DFT results

With r2SCAN+rVV10, we obtain for Bi<sub>4</sub>Ca<sub>3</sub> (No. 63) a calculated E<sub>gap</sub> of 0.00 eV.

Calculations on Al<sub>3</sub>InAsPSb<sub>2</sub> (No. 8) with HSE06 yield a calculated E<sub>gap</sub> of 1.18 eV.

Calculations on electrons in Pt<sub>4</sub>TiHf<sub>2</sub>Sb<sub>4</sub> (No. 121) with r2SCAN + spin-orbit coupling (remark: The undoped crystal's own electrons and holes change the coefficient by 10 μV/K or more up to 10¹⁸ per cm³ at 900 K, and the second set's often at heavier doping and lower temperature too. Those values hang on the gap, and on giving electrons and holes the same relaxation time. HSE06 gives these bands a gap of 1.19 eV) yield a peak τ-scaled power factor σS²/τ at room temperature under the constraint abs(S) ≥ 100 μV K⁻¹ of 2.9 ×10¹⁰ W/(m K² s).

With r2SCAN+rVV10, we obtain for SrFI/HfSSe bilayer an adhesion energy of 10.7 meV/Å^2, an interlayer separation of 3.64 Å and an interfacial dipole of -0.0937 eV.

Calculations on SnGaPd<sub>4</sub>La<sub>2</sub> (No. 164) with r2SCAN yield a La 5d orbital occupancy per atom of 2.0, a normalized first moment of the occupied La 5d projected density of states about E<sub>F</sub> of -2.54 eV, a La 4f orbital occupancy per atom of 0.2, a normalized first moment of the occupied La 4f projected density of states about E<sub>F</sub> of -2.34 eV, a Pd 4d orbital occupancy per atom of 9.3 and a normalized first moment of the occupied Pd 4d projected density of states about E<sub>F</sub> of -3.29 eV.

With PBEsol, we obtain for FePO<sub>4</sub> (No. 5) a calculated E<sub>gap</sub> of 1.58 eV.

With GFN1-xTB (tight binding), we obtain for Ti<sub>3</sub>ScN<sub>4</sub> (No. 194) a polycrystalline shear modulus in the Voigt-Reuss-Hill approximation of 75.30 GPa, a Young's modulus (Voigt–Reuss–Hill average) of 195.9 GPa, a second-order elastic constant C<sub>11</sub> of 293.7 GPa, a second-order elastic constant C<sub>12</sub> of 133.9 GPa, a second-order elastic constant C<sub>13</sub> of 103.5 GPa and a second-order elastic constant C<sub>33</sub> of 225.7 GPa.

Calculations on ordered Sr<sub>0.5</sub>Ca<sub>0.5</sub>Cu (No. 51) with r2SCAN yield a mass density of 4.07 g/cm3, an energy relative to competing phases of 31 meV per atom, a cohesive energy (E<sub>coh</sub>) of 2.98 eV/atom and a total DOS at the Fermi energy of 0.54 per eV per atom.

Calculations on a V<sub>O</sub> center in LaSb<sub>3</sub>O<sub>9</sub> (No. 63) (site 16h at 0.2 0.11 0.1, in the growth that favours it most) with r2SCAN with HSE06 band edges (remark: further charges may be stable) yield a formation energy with the Fermi level at midgap of 1.25 eV.

Calculations on PdRuTi<sub>4</sub> (No. 123) (-3% biaxial strain in the (001) plane) with HSE06 yield a calculated E<sub>gap</sub> of 0.00 eV.

With HSE06@PBE, we obtain for zinc-blende MgTe (+1% biaxial strain in the (110) plane, other dimensions held) a calculated minimum direct band gap of 3.108 eV. In the lab, unstrained MgTe (F-43m) shows a band gap of 3.6 eV.

With PBEsol, with HSE06's band energies, we obtain for AlGa<sub>2</sub>N<sub>3</sub> (No. 44) a hole transport lifetime τ<sub>tr</sub> of 39 fs, a hole mobility along the highest-mobility axis (full matrix elements) of 76 cm²/Vs, an absolute value of the Seebeck coefficient S at p = 10¹⁸ cm⁻³ (p-type, same model) of 580 μV/K, a HSE06 valence-band density-of-states mass of 1.93 m_0 and a weighted hole mobility μ(m*<sub>DOS</sub>/m<sub>e</sub>)^(3/2) of 130 cm²/Vs.

Calculations on YSbOSe<sub>2</sub> (No. 129) with HSE06 yield a calculated band-gap energy (incl. SOC) of 0.14 eV.

Calculations on Zn<sub>2</sub>NiFe (No. 123) with r2SCAN+rVV10 yield a heat of formation of -0.11 eV/atom.

With r2SCAN, we obtain for MnCuSrSe<sub>3</sub> (No. 63) an electric field gradient V<sub>zz</sub> at Sr of 0.41 ×10²¹ V/m², an electric field gradient asymmetry η at the strontium nucleus of 0.31, a magnitude of C<sub>Q</sub>(Sr) of 3.00 MHz, a highest NQR transition frequency for Sr of 0.496 MHz, an electric field gradient V<sub>zz</sub> at Cu of -0.71 ×10²¹ V/m² and an electric field gradient asymmetry η at the copper nucleus of 0.15.

With r2SCAN+U, we obtain for PdCu<sub>5</sub>Y<sub>2</sub>Ba<sub>4</sub>O<sub>14</sub> (No. 69) a J<sub>s</sub> of 0.041 T and a spin polarization at E<sub>F</sub> of -30 %.